Simulation summary

HSE06+BSE run on MgTa2O6 (space group P42/mnm) finished: binding energy of the lowest direct exciton = 0.448 eV, refractive index at 589 nm with excitons = 2.320 [measured: refractive index = 2.07 (in the basal plane, direct focusing in a polarizing microscope)]
DFT (r2SCAN) run on CrCoRuSi (space group No. 216) finished: reflectance (450 nm) = 60 %, reflectance (550 nm) = 51 %, reflectance (633 nm) = 48 %, reflectance (650 nm) = 47 %